Q: What does r2SCAN give for the Mo-Fe-Co compound Mo2FeCo3 [P63/mmc, no. 194]?
A: The elastic constant C11 is 346 GPa, the elastic constant C12 is 173 GPa, the elastic constant C13 is 140 GPa, the elastic constant C33 is 402 GPa and the elastic constant C44 is 96.3 GPa.

Q: What does r2SCAN+rVV10 give for rhombohedral BaSnF6(10-10) deposited on cubic Sc4C3(100)?
A: The work of separation is 2.93 J/m², the shortest nearest-neighbour distance across the interface is 1.98 Å and the interface dipole is 1.14 eV.

Task: estimate the r2SCAN result for the Ru-Au compound Ru3Au5 [Cmcm, no. 63].
Answer: E_f 0.04 eV atom⁻¹

Task: estimate the r2SCAN result for the Ti-Co-Ir compound Ti4Co3Ir [R-3m, no. 166].
Answer: average partial charge on titanium by Bader partitioning 1.39 e, average partial charge on cobalt by Bader partitioning -1.09 e and average partial charge on iridium by Bader partitioning -2.29 e

Q: What does r2SCAN's bands fitted to HSE06's (with spin-orbit coupling) give for CaTe2 (calcium telluride) [Pa-3, no. 205] (temperature: 600, bands: hse06, doping: 21)?
A: The E_g used (HSE06+SOC, < 0 for band overlap) is 2.46 eV.

Q: What does r2SCAN give for the V-Al-Sn compound V6Al2Sn [C2/m, no. 12]?
A: The G-modulus is 68.6 GPa, the E is 171 GPa, the Poisson ratio is 0.25, the mass per unit volume is 5.92 g/cm3, the K is 109 GPa and the universal elastic anisotropy index is 0.88.

Task: estimate the r2SCAN result for the La-Mg-Au-Sn compound La3Mg2Au3Sn [Amm2, no. 38].
Answer: interband ε_2 at 3 eV 10 and interband ε_2 at 5 eV 6.9

Task: estimate the PBE result for wulfenite (PbMoO4) [I41/a].
Answer: elastic stiffness constant C33 84.6 GPa, elastic stiffness constant C44 22.8 GPa and elastic stiffness constant C66 31.9 GPa
Experiment gives it a C33 of 92 GPa (ultrasound velocities), a C44 of 26.7 GPa (single crystal) and a C66 of 34.8 GPa (single crystal).

Task: estimate the r2SCAN result for the Ho-Co-In compound Ho2CoIn8 [P4/mmm, no. 123].
Answer: average volume per atom 22.6 Å³/atom

Task: estimate the HSE06 result for a gallium vacancy defect (Vac_Ga) in ZnGa2Se4 (zinc gallium selenide) [P-42m, no. 111] (remark: further charges may be stable).
Answer: (+/−) thermodynamic transition level above the valence band edge 1.18 eV, (+/−) thermodynamic transition level below the conduction band edge 1.00 eV, (−/2−) thermodynamic transition level above the valence band edge 1.82 eV, (−/2−) thermodynamic transition level below the conduction band edge 0.35 eV, (2−/3−) thermodynamic transition level above the valence band edge 1.89 eV and (2−/3−) thermodynamic transition level below the conduction band edge 0.28 eV

Q: What does r2SCAN+rVV10 give for Na2CaUTe4 (sodium calcium uranium telluride) [P2/m, no. 10]?
A: The Ca 3d contribution to N(E_F) in states per eV per Ca atom is 0.065, the U 6d contribution to N(E_F) in states per eV per U atom is 0.057, the U 5f contribution to N(E_F) in states per eV per U atom is 1.55, the Te 5s contribution to N(E_F) in states per eV per Te atom is 0.004 and the Te 5p contribution to N(E_F) in states per eV per Te atom is 0.11.

Task: estimate the r2SCAN+rVV10 result for MgAsS3 [C2/m, no. 12].
Answer: vibrational Helmholtz energy A_vib at 50 K 43 meV per atom, vibrational Helmholtz energy A_vib at 100 K 41 meV per atom, vibrational Helmholtz energy A_vib at 200 K 27 meV per atom, vibrational Helmholtz energy A_vib at 298 K 3 meV per atom, vibrational Helmholtz energy A_vib at 600 K -109 meV per atom and vibrational Helmholtz energy A_vib at 1000 K -317 meV per atom

Q: What does r2SCAN+rVV10 give for amorphous Al0.42Y0.32Hf0.26O0.902N0.486 (remark: a learned potential made the glass; this method failed its lab check; its conductivities tend to be low)?
A: The Allen–Feldman thermal conductivity κ_AF at T = 600 K is 0.934 W m-1 K-1.

Q: What does r2SCAN+rVV10 give for Ag2CdCl4 (silver cadmium chloride) [I-42m, no. 121]?
A: The convex hull distance ΔE_hull is 101 meV per atom, the cohesive energy of the solid is 2.74 eV atom⁻¹ and the mass per unit volume is 4.27 g/cm3.

Task: estimate the r2SCAN result for the Mn-Cu-Au-Zn compound MnCuAuZn [F-43m, no. 216].
Answer: magnetic moment per atom 1.04 μB per atom

Q: What does r2SCAN give for ZnNbN (zinc niobium nitride) [Pmm2, no. 25]?
A: The E_f is -0.77 eV atom⁻¹.

Q: What does r2SCAN+SOC give for Mo2Hf2CN2 [Imm2, no. 44]?
A: The average DOS within approximately ±0.2 eV of the Fermi level is 0.440 states/eV per atom.

Task: estimate the HSE06 result for C13H12N2O5 [P-1].
Answer: computed minimum direct band gap 2.26 eV and computed band gap in the presence of spin-orbit coupling 2.26 eV

Q: What does r2SCAN give for ZrNi2Ga on GaN(000-1)?
A: The interfacial energy is 0.61 J/m².

Q: What does HSE06 give for PF5 [I4/m]?
A: The computed VBM–CBM gap is 8.98 eV.

Q: What does r2SCAN give for RhSbO4 [Pnc2, no. 30]?
A: The effective mass of electrons is 1.30 mₑ.

Q: What does r2SCAN with HSE06 band edges give for a titanium interstitial defect (Ti_i) in β-Ga2O3 (in the growth that favours it most) (remark: further charges may be stable)?
A: The E_f(q = 0, E_F = E_VBM) is 6.38 eV.

Task: estimate the HSE06 result for an oxygen–fluorine defect pair (O_i–F_O) in alpha-Al2O3 [R-3c, no. 167] (remark: F_O–O_i(-1) has rearranged away from the named sites; shallow levels aren't counted).
Answer: lowest stable charge state -1 e

Q: What does HSE06 with spin–orbit coupling give for holes in alpha-Sn2P2O7 [P21/c]?
A: The Seebeck coefficient (1e+18 cm⁻³ doping, 900 K) is 772 μV K⁻¹, the Seebeck coefficient (1e+19 cm⁻³ doping, 900 K) is 573 μV K⁻¹, the Seebeck coefficient (1e+20 cm⁻³ doping, 900 K) is 375 μV K⁻¹ and the Seebeck coefficient (1e+21 cm⁻³ doping, 900 K) is 182 μV K⁻¹.

Q: What does r2SCAN give for Pr24Mg7Ir [P4/mmm]?
A: The average volume per atom is 32.0 Å³/atom.

Q: What does r2SCAN+rVV10 give for C30H34O8 [C2, no. 5]?
A: The minimum C–H interatomic distance is 1.08 Å, the NN C–C separation is 1.39 Å and the minimum C–O interatomic distance is 1.41 Å.

Q: What does r2SCAN give for KNaNbF6 (potassium sodium niobium fluoride) [C2/c, no. 15]?
A: The minimum Nb–F interatomic distance is 1.98 Å, the minimum Na–F interatomic distance is 2.29 Å and the minimum K–F interatomic distance is 2.66 Å.

Task: estimate the r2SCAN+rVV10 and r2SCAN result for TaCu3Te3S [R3m, no. 160].
Answer: wavenumber of the most intense infrared band 398 cm^-1, integrated IR intensity (strongest peak) 141 km/mol, combined IR intensity of all vibrational modes 223 km/mol and highest LO frequency of the IR-active modes 403 cm^-1

Task: estimate the r2SCAN with spin–orbit coupling result for free carriers (electrons) in Ca4Mg4Fe3H22 (calcium magnesium iron hydride) [P-43m, no. 215].
Answer: (S²σ/τ)_max at T = 300 K 8.0 ×10¹⁰ W/(m K² s), (S²σ/τ)_max at T = 600 K 27 ×10¹⁰ W/(m K² s) and (S²σ/τ)_max at T = 900 K 49 ×10¹⁰ W/(m K² s)

Q: What does PBEsol give for C14 Ni3Ti2Si (compare: mixture)?
A: The band gap calculated with the PBEsol functional is 0.00 eV.

Task: estimate the r2SCAN result for Rb2NaCaF6 (rubidium sodium calcium fluoride) [Fm-3m, no. 225] (at 3 GPa).
Answer: average volume per atom 16.2 Å³/atom

Q: What does r2SCAN give for Zn2NCl [Pna21, no. 33] (remark: signs depend on the cell's orientation)?
A: The d33 coefficient for second-harmonic generation is -6.06 pm/V, the d32 coefficient for second-harmonic generation is 2.94 pm/V and the d31 coefficient for second-harmonic generation is 2.03 pm/V.